DFT results

formula  symmetry  system  theory  calculated band gap [eV]  observed
cobalt phosphosulphide  #31  -  DD-r2SCANH  0.76  CoPS (pyrite-type derivative, tetragonal): band gap = 0.4 eV (298 K)
Ge2Si  #141  +1% (001) biaxial strain  optB86b-vdW  0.40  -
AlB2-type scandium diboride  #191  +1.5% [11-20]/[0001] shear strain  PW91  0.00  unstrained ScB2 (P6/mmm): band gap = 0 eV (a metal, no gap)
niobium monoarsenide  #109  at the lattice parameters of NbP  PBE  0.00  unstrained NbAs (I41md): band gap = 0 eV (a metal, no gap)
Sr2UN3Cl  P-6m2  -  r2SCAN  0.73  -
In2BP2As  Imm2  -  LDA  0.20  -
NaLiAg6I8  F-43m  -  GFN1-xTB (tight binding)  2.86  -
BiSbSe3  #160  two-dimensional structure, 3-layer  PBE+D3  0.26  -
Rb2NaRhF6  #225  at the lattice parameters of K2NaRhF6  LDA (VWN)  1.85  -
NaCl-type strontium monosulfide  -  -  HSE06@PBE  3.49  band gap = 4.3 eV (rock salt, indirect)
Cs3LaBr6  #15  -  HSE06  5.37  -
ferroelectric LiNbO3  R3c  +1.6% biaxial strain in the (10-10) plane  r2SCAN  3.77  unstrained LiNbO3 (R3c): band gap = 4.19 eV (ultraviolet reflectivity)
zinc-blende BP  F-43m  +0.75% uniaxial strain along [111]  GW (G0W0@PBE)  1.90  unstrained BP (F-43m): band gap = 2.0 eV (298 K)
m-hafnium(IV) oxide  -  +3% (001) biaxial strain, out-of-plane dimension fixed  HSE06@PBE  5.80  unstrained HfO2 (P21/c): band gap = 5.9 eV
AlBP2  -  two-dimensional structure  PBEsol+SOC  1.63  -
Be4WO7  #216  -  HSE06  4.14  -